Computed values

BNbO4 (F-43m, no. 216) / BLYP / volume: 18.9 Å³ per atom [measured: BNbO4 (I41/amd): volume = 8.81 Å³/atom (diffraction)]
Hg2STe (P-4m2, no. 115) / r2SCAN+rVV10 / volume: 30.0 Å³ per atom
RhPt5Al4 (P4/mmm) / MACE-MPA-0 (machine-learned potential) / volume: 14.6 Å³ per atom
Fe2Ge (P-62m, no. 189) / r2SCAN / volume: 12.5 Å³ per atom
InO2SZr4 (P-6m2, no. 187) / r2SCAN / volume: 16.0 Å³ per atom
Cl6CsLiV (P312, no. 149) / r2SCAN+U+rVV10 / volume: 29.4 Å³ per atom
Ag2Ca3Ge2 (Pbcm, no. 57) / r2SCAN / volume: 23.5 Å³ per atom
F9KNi2Ra2 (R3m, no. 160) / r2SCAN+U / volume: 14.9 Å³ per atom